## trigonal Li3GdP2 in P-3m1
r2SCAN results
S_vib at 50 K: 9.0 J/(mol K)
S_vib at 100 K: 35.4 J/(mol K)
S_vib at 200 K: 94.2 J/(mol K)
S_vib at 298 K: 141.6 J/(mol K)
S_vib at 600 K: 237.6 J/(mol K)
S_vib at 1000 K: 312.0 J/(mol K)

## monoclinic Sr2V3O9 in Cc
r2SCAN+U results
S_vib at 50 K: 25 J/(mol K)
S_vib at 100 K: 85 J/(mol K)
S_vib at 200 K: 203 J/(mol K)
S_vib at 298 K: 298 J/(mol K)
S_vib at 600 K: 503 J/(mol K)
S_vib at 1000 K: 671 J/(mol K)

## Y2C electride in R-3m
r2SCAN+rVV10 results
S_vib at 50 K: 6.0 J/(mol K)
S_vib at 100 K: 24.0 J/(mol K)
S_vib at 200 K: 57.3 J/(mol K)
S_vib at 298 K: 82.2 J/(mol K)
S_vib at 600 K: 131.1 J/(mol K)
S_vib at 1000 K: 168.3 J/(mol K)

## zinc-blende CuBr
r2SCAN results
S_vib at 50 K: 19.2 J/(mol K)
S_vib at 100 K: 42.0 J/(mol K)
S_vib at 200 K: 72.4 J/(mol K)
S_vib at 298 K: 91.4 J/(mol K)
S_vib at 600 K: 125.8 J/(mol K)
S_vib at 1000 K: 151.2 J/(mol K)
expt.: standard entropy = 96.1 J/(mol K) (298.15 K, evaluated compilation)

## orthorhombic Sr2Si5N8 in Pmn21
r2SCAN results
S_vib at 50 K: 14 J/(mol K)
S_vib at 100 K: 50 J/(mol K)
S_vib at 200 K: 134 J/(mol K)
S_vib at 298 K: 212 J/(mol K)
S_vib at 600 K: 405 J/(mol K)
S_vib at 1000 K: 578 J/(mol K)

## YCo2Si2 in I4/mmm
r2SCAN results
S_vib at 50 K: 4.5 J/(mol K)
S_vib at 100 K: 25.0 J/(mol K)
S_vib at 200 K: 74.5 J/(mol K)
S_vib at 298 K: 114.5 J/(mol K)
S_vib at 600 K: 195.0 J/(mol K)
S_vib at 1000 K: 257.0 J/(mol K)

## tetragonal YMn2Si2 in I4/mmm
r2SCAN results
S_vib at 50 K: 5.0 J/(mol K)
S_vib at 100 K: 27.0 J/(mol K)
S_vib at 200 K: 79.0 J/(mol K)
S_vib at 298 K: 120.0 J/(mol K)
S_vib at 600 K: 201.5 J/(mol K)
S_vib at 1000 K: 264.0 J/(mol K)

## hexagonal HoRe2 in P63/mmc
r2SCAN results
S_vib at 50 K: 13.2 J/(mol K)
S_vib at 100 K: 43.5 J/(mol K)
S_vib at 200 K: 88.2 J/(mol K)
S_vib at 298 K: 116.4 J/(mol K)
S_vib at 600 K: 168.0 J/(mol K)
S_vib at 1000 K: 205.8 J/(mol K)

## orthorhombic CsIn7S9 in Pmmn
r2SCAN+rVV10 results
S_vib at 50 K: 100 J/(mol K)
S_vib at 100 K: 236 J/(mol K)
S_vib at 200 K: 454 J/(mol K)
S_vib at 298 K: 605 J/(mol K)
S_vib at 600 K: 889 J/(mol K)
S_vib at 1000 K: 1103 J/(mol K)

## monoclinic Ba2CaCu3F14 in C2/c
r2SCAN results
S_vib at 50 K: 44 J/(mol K)
S_vib at 100 K: 146 J/(mol K)
S_vib at 200 K: 352 J/(mol K)
S_vib at 298 K: 514 J/(mol K)
S_vib at 600 K: 834 J/(mol K)
S_vib at 1000 K: 1082 J/(mol K)

## Sr6GaRu2O12 in C2/m
r2SCAN results
S_vib at 50 K: 34 J/(mol K)
S_vib at 100 K: 136 J/(mol K)
S_vib at 200 K: 340 J/(mol K)
S_vib at 298 K: 502 J/(mol K)
S_vib at 600 K: 834 J/(mol K)
S_vib at 1000 K: 1092 J/(mol K)

## tetragonal AgCuHgGeSe4 in I-4
r2SCAN+rVV10 results
S_vib at 50 K: 72.0 J/(mol K)
S_vib at 100 K: 152.8 J/(mol K)
S_vib at 200 K: 267.2 J/(mol K)
S_vib at 298 K: 341.6 J/(mol K)
S_vib at 600 K: 478.4 J/(mol K)
S_vib at 1000 K: 579.2 J/(mol K)

## triclinic Ca2ZrTiSi2O10 in P-1
r2SCAN results
S_vib at 50 K: 13 J/(mol K)
S_vib at 100 K: 58 J/(mol K)
S_vib at 200 K: 168 J/(mol K)
S_vib at 298 K: 267 J/(mol K)
S_vib at 600 K: 494 J/(mol K)
S_vib at 1000 K: 685 J/(mol K)

## monoclinic GeBr2F10 in P21/c
r2SCAN+rVV10 results
S_vib at 50 K: 47 J/(mol K)
S_vib at 100 K: 120 J/(mol K)
S_vib at 200 K: 247 J/(mol K)
S_vib at 298 K: 344 J/(mol K)
S_vib at 600 K: 547 J/(mol K)
S_vib at 1000 K: 706 J/(mol K)

## orthorhombic FeCo6Al5 in Cmmm
r2SCAN results
S_vib at 50 K: 6 J/(mol K)
S_vib at 100 K: 47 J/(mol K)
S_vib at 200 K: 163 J/(mol K)
S_vib at 298 K: 259 J/(mol K)
S_vib at 600 K: 452 J/(mol K)
S_vib at 1000 K: 602 J/(mol K)

## InF2 in C2/m
r2SCAN results
S_vib at 50 K: 10.5 J/(mol K)
S_vib at 100 K: 28.8 J/(mol K)
S_vib at 200 K: 62.4 J/(mol K)
S_vib at 298 K: 87.6 J/(mol K)
S_vib at 600 K: 136.5 J/(mol K)
S_vib at 1000 K: 174.0 J/(mol K)

## monoclinic Ho(SeO3)F in P21/c
r2SCAN results
S_vib at 50 K: 10.8 J/(mol K)
S_vib at 100 K: 37.8 J/(mol K)
S_vib at 200 K: 91.2 J/(mol K)
S_vib at 298 K: 134.4 J/(mol K)
S_vib at 600 K: 225.0 J/(mol K)
S_vib at 1000 K: 298.2 J/(mol K)

## tetragonal CrSnVO6 in P42nm
r2SCAN+U results
S_vib at 50 K: 5.4 J/(mol K)
S_vib at 100 K: 27.0 J/(mol K)
S_vib at 200 K: 87.3 J/(mol K)
S_vib at 298 K: 144.9 J/(mol K)
S_vib at 600 K: 276.3 J/(mol K)
S_vib at 1000 K: 385.2 J/(mol K)

## monoclinic Cr(PO4)F in C2/c
r2SCAN+U results
S_vib at 50 K: 5.6 J/(mol K)
S_vib at 100 K: 22.4 J/(mol K)
S_vib at 200 K: 66.5 J/(mol K)
S_vib at 298 K: 107.1 J/(mol K)
S_vib at 600 K: 203.0 J/(mol K)
S_vib at 1000 K: 284.9 J/(mol K)

## monoclinic VP4 in C2/c
r2SCAN results
S_vib at 50 K: 3.5 J/(mol K)
S_vib at 100 K: 18.5 J/(mol K)
S_vib at 200 K: 61.0 J/(mol K)
S_vib at 298 K: 98.5 J/(mol K)
S_vib at 600 K: 177.0 J/(mol K)
S_vib at 1000 K: 238.5 J/(mol K)

## monoclinic Ba6Te3Se2S in C2/m
r2SCAN+rVV10 results
S_vib at 50 K: 102 J/(mol K)
S_vib at 100 K: 252 J/(mol K)
S_vib at 200 K: 442 J/(mol K)
S_vib at 298 K: 558 J/(mol K)
S_vib at 600 K: 766 J/(mol K)
S_vib at 1000 K: 918 J/(mol K)

## monoclinic Bi2P4O13 in C2/c
r2SCAN results
S_vib at 50 K: 36 J/(mol K)
S_vib at 100 K: 108 J/(mol K)
S_vib at 200 K: 241 J/(mol K)
S_vib at 298 K: 352 J/(mol K)
S_vib at 600 K: 602 J/(mol K)
S_vib at 1000 K: 823 J/(mol K)

## tetragonal AgIn5Se4S4 in P-42m
r2SCAN+rVV10 results
S_vib at 50 K: 97 J/(mol K)
S_vib at 100 K: 218 J/(mol K)
S_vib at 200 K: 406 J/(mol K)
S_vib at 298 K: 532 J/(mol K)
S_vib at 600 K: 769 J/(mol K)
S_vib at 1000 K: 945 J/(mol K)

## ZnGaPS in R3m
r2SCAN results
S_vib at 50 K: 9.6 J/(mol K)
S_vib at 100 K: 32.8 J/(mol K)
S_vib at 200 K: 76.8 J/(mol K)
S_vib at 298 K: 110.0 J/(mol K)
S_vib at 600 K: 175.2 J/(mol K)
S_vib at 1000 K: 225.2 J/(mol K)

## monoclinic SrMo3O6(PO4)2 in P21/m
r2SCAN+U results
S_vib at 50 K: 30 J/(mol K)
S_vib at 100 K: 102 J/(mol K)
S_vib at 200 K: 250 J/(mol K)
S_vib at 298 K: 372 J/(mol K)
S_vib at 600 K: 648 J/(mol K)
S_vib at 1000 K: 884 J/(mol K)

## 1T-TiTe2 in P-3m1
r2SCAN+rVV10 results
S_vib at 50 K: 14.7 J/(mol K)
S_vib at 100 K: 45.0 J/(mol K)
S_vib at 200 K: 88.5 J/(mol K)
S_vib at 298 K: 116.7 J/(mol K)
S_vib at 600 K: 168.0 J/(mol K)
S_vib at 1000 K: 205.8 J/(mol K)

## orthorhombic Ca5Zr3F22 in P21212
r2SCAN results
S_vib at 50 K: 39 J/(mol K)
S_vib at 100 K: 162 J/(mol K)
S_vib at 200 K: 447 J/(mol K)
S_vib at 298 K: 681 J/(mol K)
S_vib at 600 K: 1158 J/(mol K)
S_vib at 1000 K: 1530 J/(mol K)

## orthorhombic CuInS2 in Pna21
r2SCAN results
S_vib at 50 K: 18.4 J/(mol K)
S_vib at 100 K: 48.0 J/(mol K)
S_vib at 200 K: 97.6 J/(mol K)
S_vib at 298 K: 132.4 J/(mol K)
S_vib at 600 K: 199.2 J/(mol K)
S_vib at 1000 K: 249.2 J/(mol K)

## monoclinic Tl2Mn3Cl8 in C2/m
r2SCAN+U+rVV10 results
S_vib at 50 K: 98 J/(mol K)
S_vib at 100 K: 224 J/(mol K)
S_vib at 200 K: 408 J/(mol K)
S_vib at 298 K: 530 J/(mol K)
S_vib at 600 K: 751 J/(mol K)
S_vib at 1000 K: 915 J/(mol K)

## monoclinic Ag2Cr2O7 in C2/m
r2SCAN results
S_vib at 50 K: 47 J/(mol K)
S_vib at 100 K: 113 J/(mol K)
S_vib at 200 K: 218 J/(mol K)
S_vib at 298 K: 295 J/(mol K)
S_vib at 600 K: 456 J/(mol K)
S_vib at 1000 K: 588 J/(mol K)

## spinel CdFe2O4 in Fd-3m
r2SCAN+U results
S_vib at 50 K: 9.1 J/(mol K)
S_vib at 100 K: 34.3 J/(mol K)
S_vib at 200 K: 92.4 J/(mol K)
S_vib at 298 K: 142.8 J/(mol K)
S_vib at 600 K: 249.9 J/(mol K)
S_vib at 1000 K: 336.0 J/(mol K)
expt.: standard entropy = 168 J/(mol K) (298 K)

## hexagonal Gd2CBr in P63/mmc
r2SCAN results
S_vib at 50 K: 16.4 J/(mol K)
S_vib at 100 K: 50.8 J/(mol K)
S_vib at 200 K: 102.4 J/(mol K)
S_vib at 298 K: 137.6 J/(mol K)
S_vib at 600 K: 204.4 J/(mol K)
S_vib at 1000 K: 254.8 J/(mol K)